[r2SCAN+rVV10] rosiaite-type PbSb₂O₆(11-20)/tetragonal MnO₂(101) stack: work of separation per unit area = 1.07 J/m², shortest nearest-neighbor distance across the interface = 1.89 Å, interfacial dipole = -0.16 eV
[r2SCAN meta-GGA] KLi₆BiO₆ (space group R-3m): atomic volume = 11 Å³/atom [experiment: volume 10.65 Å³/atom (293 K, diffraction)]